Simulation summary

Formula  Space group  Case  Theory  Remark  Result  experiment
ScZr₄Rh  C2/m  -  r2SCAN  -  atomic volume 21.2 Å³ per atom  -
Ca₅Cu₂Au  I4/mcm  -  r2SCAN  -  unscreened plasma energy of the conduction electrons 3.15 eV; smallest principal Drude plasma energy ħω_p 2.97 eV; lowest bulk plasmon energy 4.46 eV; width of the transparency window above the plasmon 0.00 eV; −Re(ε)/Im(ε) at a wavelength of 633 nm 1.1; fraction of incident sunlight absorbed by an opaque specimen 31 %  -
Pt4Cu4Au5  I4/m  -  r2SCAN  -  unscreened plasma energy of the conduction electrons 4.55 eV; −Re(ε)/Im(ε) at a wavelength of 633 nm 0.59; fraction of incident sunlight absorbed by an opaque specimen 32 %; light transmittance τv of a 10 nm layer 25 %; width of the hyperbolic frequency range 0.00 eV; average interband ε₂ between 800 and 2500 nm 53  -
La₇Y₂  P-31m  -  r2SCAN  metallic, and in good metals electrons carry most of the heat  bulk-to-shear modulus ratio 1.38; speed of sound (longitudinal) 2.91 km s⁻¹; speed of sound (transverse waves) 1.76 km s⁻¹; average sound velocity 1.95 km s⁻¹; Debye temperature (ΘD) 173 K; minimal lattice thermal conductivity (k_min) 0.32 W m-1 K-1  -
Sr2Ir3AgGe4  P-4m2  -  r2SCAN  -  spectral reflectance R(λ) at 450 nm 46 %; spectral reflectance R(λ) at 550 nm 55 %; spectral reflectance R(λ) at 633 nm 63 %; spectral reflectance R(λ) at 650 nm 65 %  -
tetragonal dimanganese antimonide(001)  P4/nmm  -  r2SCAN  -  surface energy γ 0.48 J/m^2  -
ZrHfNiSi₃  Amm2  at the lattice parameters of ZrTiNiSi₃  r2SCAN  -  frequency of the lowest Γ-point optical mode (negative values denote imaginary frequencies) 128.3 cm^-1  -
SrBiO₂I  Cmcm  hole transport  HSE06+SOC  -  maximum power factor divided by relaxation time at 300 K 21 ×10¹⁰ W/(m K² s); maximum power factor divided by relaxation time at 600 K 33 ×10¹⁰ W/(m K² s); maximum power factor divided by relaxation time at 900 K 40 ×10¹⁰ W/(m K² s)  -
VWO₄  Pna2₁  -  r2SCAN+U  -  C11 374 GPa; C12 167 GPa; C13 202 GPa; C22 348 GPa; C23 166 GPa; C33 317 GPa  -
Li₂WSi₂O₇  P-1  -  r2SCAN+U  -  energy above hull (E_hull) 65 meV/atom; mass density 4.59 g/cm3  -
MgZnS2  R3m  -  r2SCAN  -  atomic volume 21.1 Å³ per atom  -
Ba₂MgPuS₅  Cmc2₁  -  r2SCAN+rVV10  -  energy above hull (E_hull) 18 meV/atom; E_coh per atom 4.90 eV/atom; mass density 4.93 g/cm3; ΔEf with SOC -2.094 eV/atom  -
Ga₇AlS₈  P3m1  biaxially strained by +2% in the (0001) plane, cell otherwise fixed  rVV10  -  CBM effective mass 0.18 mₑ  -
2H-tungsten(IV) selenide  P6₃/mmc  sheared by +3.6% between the [11-20] and [1-100] axes  LDA  -  frequency of the lowest Γ-point optical mode (negative values denote imaginary frequencies) 24.29 cm^-1  -
Zr₅As₂Te₄  R-3m  -  r2SCAN  -  atomic volume 25.0 Å³ per atom  -
Na₃Fe₅O₉  C2/c  -  r2SCAN+U  -  avg. Bader charge (Na) 0.88 e; avg. Bader charge (Fe) 1.82 e; avg. Bader charge (O) -1.31 e  -
Mg₆AgSn  P-6m2  -  r2SCAN  -  real permittivity ε′ at 633 nm -27; Im(ε) at 633 nm 28  -
platinum digermanide  Pnnm  -  r2SCAN  -  bulk modulus B 128 GPa  -
Mg5ZnSn4  P4/mmm  -  r2SCAN  -  interband imaginary permittivity ε″ at 0.5 eV 94; interband imaginary permittivity ε″ at 0.75 eV 26; interband imaginary permittivity ε″ at 1 eV 9.4; interband imaginary permittivity ε″ at 1.25 eV 7.4; interband imaginary permittivity ε″ at 1.5 eV 7.6; interband imaginary permittivity ε″ at 2 eV 9.1  -
BiPtSe  P213  -  r2SCAN  -  superconducting energy gap 0.090 meV; London penetration depth λL 70 nm; SC coherence length (ξ) 740 nm; phonon-enhanced Sommerfeld coefficient 5.0 mJ/(K² mol of formula units); density of states at the Fermi level for both spins 0.48 per eV per atom; ħω_p 3.4 eV  -
amorphous Si₀.₆La₀.₄O₁.₃₁N₀.₃₃–4H-SiC interface  -  -  r2SCAN with hybrid band edges  a learned potential made the glass  valence-edge offset (barrier for holes) 1.36 eV  -
C14H11O4Rb  C2/c  -  r2SCAN+rVV10  -  hydrostatic pressure coefficient of the energy gap -195 meV/GPa; calculated change in band gap per unit volumetric strain 2.61 eV; calculated derivative of the smallest direct gap with respect to ln V 2.67 eV; bulk modulus B 13.4 GPa  -
CaLaNi₆Pd₂B₂  P6/mmm  -  r2SCAN  -  principal EFG component Vzz at the Ca site 4.26 ×10²¹ V/m²; EFG asymmetry parameter η at the Ca site 0.00; Ca quadrupolar coupling constant CQ (absolute value) 4.20 MHz; highest nuclear quadrupole resonance frequency of calcium 0.900 MHz; principal EFG component Vzz at the La site 11.6 ×10²¹ V/m²; EFG asymmetry parameter η at the La site 0.00  -
AsSeI  P2₁/c  -  PBE0  it relaxed far from the starting structure  atomic volume 35.9 Å³ per atom  volume = 30.09 Å³/atom (diffraction)
La₂I₅  P2₁/m  -  r2SCAN+rVV10  -  modulus of elasticity in shear 12.2 GPa; modulus of elasticity 30.4 GPa; Poisson's ratio 0.24; mass density 5.41 g/cm3; bulk modulus B 18.0 GPa; universal anisotropy factor AU 0.93  -
antimonous sulfate  P2₁/c  Cl dopant on an O site (Cl_O), Wyckoff position 4e (0.09, 0.55, 0.24), at the chemical potential limit most favorable to the defect  r2SCAN with HSE06 band edges  -  energy of defect formation with the Fermi level at the gap centre 1.72 eV  -
magnesium iodate  P2₁  -  r2SCAN  signs depend on the cell's orientation  e34 coefficient 0.82 C m⁻²; e36 coefficient -0.07 C m⁻²  -
strontium monoaluminate  P6₁22  -  r2SCAN  has imaginary modes; without LO-TO splitting  highest phonon wavenumber at q = 0 (without LO–TO splitting) 936 cm^-1  -
Gd₃InN  Pm-3m  -  r2SCAN  -  Gd 5d PDOS per atom integrated over occupied states 1.9; barycentre of the filled part of the Gd 5d band referenced to the Fermi energy -2.24 eV; Gd 4f PDOS per atom integrated over occupied states 7.0; barycentre of the filled part of the Gd 4f band referenced to the Fermi energy -5.56 eV; In 5s PDOS per atom integrated over occupied states 1.1; barycentre of the filled part of the In 5s band referenced to the Fermi energy -5.75 eV  -
IrNiGe  P4/nmm  -  r2SCAN+rVV10  -  atomic volume 13.0 Å³ per atom  -
SnPS3  P21/c  -  HSE06  -  calculated largest Eg near the Fermi energy 2.519 eV; calculated gap between the highest occupied and lowest unoccupied levels 2.519 eV  -
YScPt6  P4/mmm  -  r2SCAN  -  partial DOS of Y 4d states at EF per eV and Y atom 0.25; partial DOS of Sc 3d states at EF per eV and Sc atom 0.26; partial DOS of Pt 5d states at EF per eV and Pt atom 0.76  -